Simulation summary

## Cr2Sc2Ba3As2O5 in I4/mmm, no. 139, (103) face, outermost layer Ba, subsurface CrO (out of CrO2) and As and, on the other side, outermost layer O (out of CrO2), subsurface Sc and O
r2SCAN results
mean surface energy γ: 0.94 J m-2
mean tensile surface stress τ (in-plane average): 1.1 N/m

## ordered LaAu2Sn1.5Ge0.5 in P-4m2, no. 115
r2SCAN results
energy width ΔE of the hyperbolic window: 0.00 eV
mean interband ε″ (800–2500 nm): 33

## dehydrated dioptase (CuSiO3), Cu vacancy diffusion, ion charge: 2, path: the easiest that leads in all three directions
r2SCAN on a learned potential's paths results
migration energy for three-dimensional diffusion: 1.70 eV

## Ca2CuIrO6 in C2/m
r2SCAN+U results
3d orbital population per Cu atom (occupied states): 9.2
occupied Cu 3d band center relative to the valence band maximum: -3.70 eV
5d orbital population per Ir atom (occupied states): 6.0
occupied Ir 5d band center relative to the valence band maximum: -5.01 eV
2p orbital population per O atom (occupied states): 5.1
occupied O 2p band center relative to the valence band maximum: -2.91 eV

## Al2Ga9Mg in P6/mmm, no. 191
r2SCAN results
plasma frequency: 9.06 eV
square root of the mean-square Fermi velocity: 12.0 ×10⁵ m/s
ρ0 × λ: 7.68 ×10⁻¹⁶ Ω m²
smallest intraband plasma frequency: 8.20 eV
plasma frequency along the direction where it is highest: 9.46 eV
electrical resistivity times electron mean free path (ρ·λ) for transport along the best axis: 7.27 ×10⁻¹⁶ Ω m²

## Ir2CaB2 in Fddd, no. 70, elements: metals
r2SCAN+rVV10 results
lowest E_f (antisite pair): 3.62 eV

## SnBi2BaS6 in R3, no. 146
r2SCAN results
powder SHG coefficient: 61.1 pm/V
maximum second-order NLO coefficient d for co-polarized fundamental and SH waves: 81.3 pm/V
Miller's delta: 0.102 pm/V

## ZrCuRbS3 in Cmcm, no. 63
r2SCAN results
mean Rb Bader volume: 26.5 Å3
mean Cu Bader volume: 12.7 Å3
mean Zr Bader volume: 12.5 Å3
mean S Bader volume: 28.3 Å3

## Cd2MgCs3Cl9 in P-3m1, no. 164
r2SCAN results
r2SCAN-calculated gap in the absence of spin-orbit effects: 3.29 eV

## MnCaBr5Cl in P1, no. 1
r2SCANh results
net spin moment: 0.38 μ_B/atom

## Al2AuPt3Mg4 in C2, no. 5
PET-OMat-S (machine-learned potential) results
V/N: 18.1 Å³ per atom

## Ta2ScS6 in C2/m, no. 12
r2SCAN+rVV10 results
mean interband ε″ (800–2500 nm): 2.0

## LuTe3 in Cmcm, no. 63
r2SCAN + spin-orbit coupling results
remark: The undoped crystal's own electrons and holes change the coefficient by 10 μV/K or more up to 10²⁰ per cm³ at 300 K, up to 10²¹ at 600 K and up to 10²¹ at 900 K, and the second set's often at heavier doping and lower temperature too. Those values, of which some even have their sign reversed, hang on the overlap, and on giving electrons and holes the same relaxation time. r2SCAN can close a real gap
undoped conductivity σ along lattice vector a divided by scattering time τ at room temperature: 1000 ×10¹⁸ per Ω m s
undoped conductivity σ along lattice vector a divided by scattering time τ at 600 K: 1000 ×10¹⁸ per Ω m s
undoped conductivity σ along lattice vector a divided by scattering time τ at 900 K: 1000 ×10¹⁸ per Ω m s
intrinsic b-axis conductivity per unit relaxation time (σb/τ) at room temperature: 4.1 ×10¹⁸ per Ω m s
intrinsic b-axis conductivity per unit relaxation time (σb/τ) at T = 600 K: 4.3 ×10¹⁸ per Ω m s
intrinsic b-axis conductivity per unit relaxation time (σb/τ) at T = 900 K: 4.5 ×10¹⁸ per Ω m s

## 1T-TaS2 contact to WSSe monolayer (S side down)
r2SCAN+rVV10 with HSE06 band edges results
remark: this method failed a lab check: a barrier's change between two contacts, against spectra
φBn: 1.142 eV
φBp: 0.788 eV

## half-Heusler PtScSb, Se replacing Sb, defect formation energy minimized over growth conditions
r2SCAN with HSE06 band edges results
remark: further charges may be stable
energy of formation for net charge +1 with the electron chemical potential at the VBM: 1.53 eV
energy of formation for net charge 0 with the electron chemical potential at the VBM: 2.43 eV

## CdPtRb2 in Cmcm, no. 63, (111) face
r2SCAN results
surface formation energy: 0.28 J m-2

## CuZn(110)/Sr-terminated strontium hafnate (010) interface
r2SCAN+rVV10 with HSE06 band edges results
φBn: 2.99 eV

## Rh7Y in Fm-3m, no. 225
r2SCAN results
plasma frequency: 6.67 eV
square root of the mean-square Fermi velocity: 5.28 ×10⁵ m/s
ρ0 × λ: 6.21 ×10⁻¹⁶ Ω m²

## K3CrPu2Se6 in C2/m
HSE06 results
calculated band gap: 1.24 eV

## AgGaTe2 in P-4m2, at 300 K
r2SCAN+rVV10 results
cubic anharmonic force as a percentage of the harmonic force at classical thermal displacements: 22
100 × τ_4ph⁻¹/τ_total⁻¹ for heat-carrying modes: 27
100 × κC/(κP + κC): 3

## FeMoV2 in Fm-3m, no. 225
r2SCAN results
shortest V–Fe bond length: 2.60 Å
shortest V–Mo bond length: 2.60 Å

## AgS2 in Pa-3
PET-OMAD-S (machine-learned potential) results
V/N: 18.9 Å³ per atom

## YSbS3 in P2_1/m, no. 11, Sb vacancy defect
r2SCAN+rVV10 with HSE06 band edges results
E(+/3−) - E_VBM: 0.53 eV
E_CBM - E(+/3−): 0.85 eV

## CuSrN in P4_2/mmc, no. 131
r2SCAN results
V/N: 17.4 Å³ per atom
measured: CuSrN (Pnma): volume 17.92 Å³/atom (diffraction)